DFT results

Task: estimate the GW (G₀W₀@r2SCAN) result for the magnesium tin oxide MgSn₂O₅ (Cmcm) (start: r²SCAN).
Answer: theoretical bandgap 4.48 eV

Task: estimate the r2SCAN+rVV10 result for ordered Mg₀.₂₅Hg₀.₅Cd₀.₂₅Se (I4̄2m).
Answer: theoretical bandgap 0.64 eV

Q: What does PBE0-1/3 give for SrHOI (C2/m)?
A: The theoretical bandgap is 6.19 eV.

Q: What does HISS give for Cd4S3Se (I4/mmm) (+1% uniaxial strain along [100])?
A: The theoretical bandgap is 1.24 eV.

Task: estimate the DFT-HSE06 result for the (100) facet of sodium gallium iodide Na₄GaI₅ (C2/m) (thickness t = 6.6 Å).
Answer: theoretical bandgap 3.23 eV

Task: estimate the DFT-HSE06 result for the cerium holmium thulium nitride CeHo₂TmN₄ (P2/m) (remark: 4f levels left out).
Answer: theoretical bandgap 0.00 eV

Q: What does DFT-HSE06 give for the strontium copper iron oxide Sr₁₀CuFe₄O₂₀ (I4/m)?
A: The theoretical bandgap is 0.00 eV.

Q: What does DFT-HSE06 give for Ag2Mo2O7 (P-1)?
A: The theoretical bandgap is 2.98 eV.
When it is measured, the band gap is 2.63 eV (diffuse reflectance).

Q: What does GW (G₀W₀@r2SCAN) give for the cesium gold sulfide CsAuS (Cmcm)?
A: The theoretical bandgap is 3.44 eV.

Q: What does DFT-r2SCAN give for Mg4In5Ga (P-1)?
A: The theoretical bandgap is 0.00 eV.

Task: estimate the DFT-r2SCAN result for 9R perovskite BaSiO₃.
Answer: theoretical bandgap 4.32 eV

Task: estimate the r2SCAN+D4 result for Fe3VSeS3 (Cc).
Answer: theoretical bandgap 0.37 eV

Task: estimate the r2SCAN+rVV10 result for the barium silver telluride Ba₂Ag₂Te₃ (C2/m).
Answer: theoretical bandgap 1.53 eV

Task: estimate the DFT-r2SCAN result for the strontium magnesium palladium antimonide Sr₂MgPd₄Sb₃ (P4̄m2).
Answer: theoretical bandgap 0.00 eV

Task: estimate the MS1 result for ScAlTe3 (Pmm2) (2 + 2 superlattice).
Answer: theoretical bandgap 1.35 eV

Q: What does DFT-HSE06 give for ordered KTa₀.₅Nb₀.₅O₂ (P6̄m2)?
A: The theoretical bandgap is 1.64 eV.